DFT results

We ran r²SCAN+U on FeTa3(PO4)6 in R3 and found that its bulk modulus B_0 is 68 GPa.

We ran r²SCAN+rVV10 on elemental selenium (Se) in No. 9 and found that its bulk modulus B_0 is 8 GPa. In experiments on Se (phase not stated), the bulk modulus is 9.1 GPa (298 K, isothermal).

When α-BiB3O6 in C2 is calculated with B3LYP, Reuss's bound, as under hydrostatic pressure (remark: it relaxed far from the starting structure), the bulk modulus B_0 is 33 GPa. Measurements on it find a bulk modulus of 38 GPa (high-pressure powder XRD).

When Sr3S2Se in No. 164 is calculated with PET-OMAD-S (machine-learned potential), the bulk modulus B_0 is 48 GPa.

When GdMoC2 in No. 62 is calculated with r2SCAN meta-GGA, the bulk modulus B_0 is 198 GPa.

We ran r2SCAN meta-GGA on Sc2SnS4 in Cmcm and found that its bulk modulus B_0 is 63 GPa.

When Sr2Au3As in Imm2 is calculated with r²SCAN+rVV10, the bulk modulus B_0 is 65 GPa.

We ran r2SCAN meta-GGA on YMnAl3 in No. 62 and found that its bulk modulus B_0 is 78 GPa.

When Eu2FeH6 in No. 225 is calculated with r2SCAN meta-GGA, the bulk modulus B_0 is 60 GPa.

When SbTe in No. 164 is calculated with r²SCAN+rVV10, the bulk modulus B_0 is 33 GPa.

We ran r²SCAN+rVV10 on elpasolite Cs2NaLuCl6 in Fm-3m and found that its bulk modulus B_0 is 25 GPa.

We ran r2SCAN meta-GGA on Ti2MoB6 in No. 191 and found that its bulk modulus B_0 is 282 GPa.